According to DFT (r2SCAN), Na3HF2 [Immm] has an energy above the ground-state hull of 6 meV atom⁻¹, an E_coh of 3.28 eV atom⁻¹ and a density ρ of 2.38 g/cm3.
According to DFT (r2SCAN), SrCo2As2 (strontium cobalt arsenide) [I4/mmm] (remark: metallic, and in good metals electrons carry most of the heat) has a B/G ratio of 1.81, a P-wave velocity VP of 4.47 km/s, a transverse acoustic velocity of 2.52 km/s, an average sound velocity of 2.81 km/s, a Debye characteristic temperature of 317 K and a minimum lattice contribution to the thermal conductivity of 0.76 W/(m·K). In the lab, it shows a Debye temperature of 322 K (ThCr2Si2-type uncollapsed tetragonal, calorimetric, low-temperature heat capacity).
According to DFT (r2SCAN), crystalline Ti3Nb in contact with amorphous HfO2, with 4.5 interfacial O atoms per nm² (remark: a learned potential made the glass; this method failed its lab check) has an eWF of 3.786 eV.
According to DFT (r2SCAN), Li2PbCl4 (lithium lead chloride) [I-42d] has a conduction-band density-of-states effective mass of 1.3 m_0, an effective DOS Nc (T = 300 K) of 3.8e+19 per cm³, an energy separation to the next conduction band of 1.48 eV, a mh* of 2.1 m_0, a hole DOS mass mdh of 7.2 m_0 and a Nv at room temperature of 4.9e+20 per cm³.
According to DFT (r2SCAN), Co2GaGe2 (cobalt gallium germanide) [C2/c] has a per-atom electron population of the occupied Co(3d) states of 8.0, an EF-referenced center of mass of the occupied Co 3d partial DOS of -2.08 eV, a per-atom electron population of the occupied Ga(4s) states of 1.2, an EF-referenced center of mass of the occupied Ga 4s partial DOS of -6.50 eV, a per-atom electron population of the occupied Ga(4p) states of 2.0 and an EF-referenced center of mass of the occupied Ga 4p partial DOS of -4.46 eV.
According to r²SCAN with HSE06 band edges, V_Sb in Ba2NdO6Sb [R-3] (at the chemical potential limit most favorable to the defect) (remark: further charges may be stable) has a formation energy at the VBM for charge state +3 of 1.57 eV, a formation energy at the VBM for charge state +2 of 3.39 eV, a formation energy at the VBM for charge state +1 of 4.91 eV, a formation energy at the VBM for charge state 0 of 7.00 eV, a formation energy at the VBM for charge state -1 of 9.01 eV and a formation energy at the VBM for charge state -2 of 11.67 eV.
According to r²SCAN+rVV10, Cl12ReTe2 [P-1] has an elastic stiffness C24 of -1.0 GPa, an elastic stiffness C25 of -1.3 GPa, an elastic stiffness C26 of -0.2 GPa, an elastic stiffness C34 of 3.4 GPa, an elastic stiffness C35 of 1.0 GPa and an elastic stiffness C36 of -2.2 GPa.
According to r²SCAN+U, B12Na2Ni2O21 [C2/c] has an energy above the ground-state hull of 0.0 meV atom⁻¹ and a density ρ of 2.88 g/cm3.